Computed values

* KPb2UBr8 (P2/m): r2SCAN+U shifted to the HSE06 gap long-wavelength limit of the optical refractive index n_∞ 1.95, high-frequency dielectric constant ε_∞ 3.82, index of refraction n for 589 nm light 2.06, long-wavelength birefringence 0.053, refractive-index anisotropy at 589 nm 0.071, direct absorption onset at α = 1 μm⁻¹ 2.45 eV
* K2Cu2ThS4 (C2/m): r2SCAN shifted to the HSE06 gap long-wavelength limit of the optical refractive index n_∞ 2.32, high-frequency dielectric constant ε_∞ 5.40, index of refraction n for 589 nm light 2.49, long-wavelength birefringence 0.227, refractive-index anisotropy at 589 nm 0.314, direct absorption onset at α = 1 μm⁻¹ 2.43 eV
* Li2UMo2O10 (P-1): r2SCAN shifted to the HSE06 gap with spin–orbit coupling long-wavelength limit of the optical refractive index n_∞ 1.88, high-frequency dielectric constant ε_∞ 3.53, index of refraction n for 589 nm light 1.92, long-wavelength birefringence 0.062, refractive-index anisotropy at 589 nm 0.066, V_d 31
* RaPb2P2 (R-3m): r2SCAN+rVV10 shifted to the HSE06 gap long-wavelength limit of the optical refractive index n_∞ 3.76, high-frequency dielectric constant ε_∞ 14.1, index of refraction n for 589 nm light 4.45, long-wavelength birefringence 0.218, refractive-index anisotropy at 589 nm 1.029, direct absorption onset at α = 1 μm⁻¹ 0.91 eV
* Rb3K2NpO6 (C2/m): r2SCAN shifted to the HSE06 gap with spin–orbit coupling long-wavelength limit of the optical refractive index n_∞ 1.79, high-frequency dielectric constant ε_∞ 3.22, index of refraction n for 589 nm light 1.84, long-wavelength birefringence 0.017, refractive-index anisotropy at 589 nm 0.020, V_d 22
* NaSr2NpO6 (P21/c): r2SCAN shifted to the HSE06 gap long-wavelength limit of the optical refractive index n_∞ 1.95, high-frequency dielectric constant ε_∞ 3.82, index of refraction n for 589 nm light 2.01, long-wavelength birefringence 0.020, refractive-index anisotropy at 589 nm 0.022, V_d 23
* KAg2MnCl8 (P-1): r2SCAN+U+rVV10 shifted to the HSE06 gap long-wavelength limit of the optical refractive index n_∞ 2.37, high-frequency dielectric constant ε_∞ 5.63, index of refraction n for 589 nm light 2.67, long-wavelength birefringence 0.707, refractive-index anisotropy at 589 nm 0.835, direct absorption onset at α = 1 μm⁻¹ 1.45 eV
* La2AlCrO6 (C2/m): r2SCAN+U shifted to the HSE06 gap long-wavelength limit of the optical refractive index n_∞ 2.09, high-frequency dielectric constant ε_∞ 4.37, index of refraction n for 589 nm light 2.13, long-wavelength birefringence 0.029, refractive-index anisotropy at 589 nm 0.031, V_d 41
* PtP2 (Pnnm): r2SCAN shifted to the HSE06 gap long-wavelength limit of the optical refractive index n_∞ 4.09, high-frequency dielectric constant ε_∞ 16.8, index of refraction n for 589 nm light 5.70, long-wavelength birefringence 0.189, refractive-index anisotropy at 589 nm 0.800, direct absorption onset at α = 1 μm⁻¹ 1.69 eV
* zinc-blende BeSe (F-43m): r2SCAN shifted to the HSE06 gap long-wavelength limit of the optical refractive index n_∞ 2.36, high-frequency dielectric constant ε_∞ 5.56, index of refraction n for 589 nm light 2.44, V_d 25, direct absorption onset at α = 1 μm⁻¹ 5.40 eV, calculated absorption onset energy minus bandgap 1.91 eV; vs experimental value: electronic permittivity 6.1
* C12N2F10 (C2/c): r2SCAN+rVV10 shifted to the HSE06 gap long-wavelength limit of the optical refractive index n_∞ 1.89, high-frequency dielectric constant ε_∞ 3.56, index of refraction n for 589 nm light 2.06, long-wavelength birefringence 0.891, refractive-index anisotropy at 589 nm 1.240, direct absorption onset at α = 1 μm⁻¹ 3.00 eV
* Cs2Li2SrBr6 (C2/m): r2SCAN+rVV10 shifted to the HSE06 gap long-wavelength limit of the optical refractive index n_∞ 1.66, high-frequency dielectric constant ε_∞ 2.75, index of refraction n for 589 nm light 1.68, long-wavelength birefringence 0.013, refractive-index anisotropy at 589 nm 0.014, V_d 37
* C11H8ClN5O7 (P-1): r2SCAN+rVV10 shifted to the HSE06 gap long-wavelength limit of the optical refractive index n_∞ 1.92, high-frequency dielectric constant ε_∞ 3.70, index of refraction n for 589 nm light 2.06, long-wavelength birefringence 0.383, refractive-index anisotropy at 589 nm 0.497, direct absorption onset at α = 1 μm⁻¹ 2.92 eV
* Nb2S2ICl (Imm2): r2SCAN shifted to the HSE06 gap long-wavelength limit of the optical refractive index n_∞ 3.02, high-frequency dielectric constant ε_∞ 9.12, index of refraction n for 589 nm light 3.43, long-wavelength birefringence 0.261, refractive-index anisotropy at 589 nm 1.716, direct absorption onset at α = 1 μm⁻¹ 0.92 eV
* FePdBr5 (C2/c): r2SCAN+U+rVV10 shifted to the HSE06 gap long-wavelength limit of the optical refractive index n_∞ 2.35, high-frequency dielectric constant ε_∞ 5.55, index of refraction n for 589 nm light 2.99, long-wavelength birefringence 0.390, refractive-index anisotropy at 589 nm 0.991, direct absorption onset at α = 1 μm⁻¹ 1.78 eV
* C14H20CaO2 (Fdd2): r2SCAN+rVV10 shifted to the HSE06 gap long-wavelength limit of the optical refractive index n_∞ 1.69, high-frequency dielectric constant ε_∞ 2.85, index of refraction n for 589 nm light 1.72, long-wavelength birefringence 0.072, refractive-index anisotropy at 589 nm 0.080, V_d 34